Computed values

Q: What does PBEsol give for B2PN (Cm)?
A: The empirically estimated Vickers hardness is 30.08 GPa, the speed of sound (longitudinal, polycrystalline) is 12.41 km s⁻¹, the S-wave velocity of the polycrystalline material is 7.878 km s⁻¹ and the Debye temperature from elastic constants is 1258 K.

Task: estimate the PBEsol result for Ge3N4 (I-43d).
Answer: empirically estimated Vickers hardness 15.09 GPa, speed of sound (longitudinal, polycrystalline) 7.476 km s⁻¹, S-wave velocity of the polycrystalline material 4.168 km s⁻¹ and Debye temperature from elastic constants 615.8 K
As measured, Ge3N4 (Fd-3m) has a Vickers hardness of 25 GPa (load 5 N).

Task: estimate the GFN1-xTB (tight binding) result for Si.
Answer: empirically estimated Vickers hardness 7.112 GPa, speed of sound (longitudinal, polycrystalline) 8.319 km s⁻¹, S-wave velocity of the polycrystalline material 4.712 km s⁻¹ and Debye temperature from elastic constants 556.9 K
Experimentally, it has a Knoop hardness of 1100 kgf/mm² (298 K), a longitudinal speed of sound of 8430 m/s, a transverse speed of sound of 5.5 km/s and a Debye temperature of 645 K (cubic, single crystal).

Task: estimate the PBEsol result for AlBN2 (Cm).
Answer: empirically estimated Vickers hardness 25.00 GPa, speed of sound (longitudinal, polycrystalline) 11.98 km s⁻¹, S-wave velocity of the polycrystalline material 7.007 km s⁻¹ and Debye temperature from elastic constants 1152 K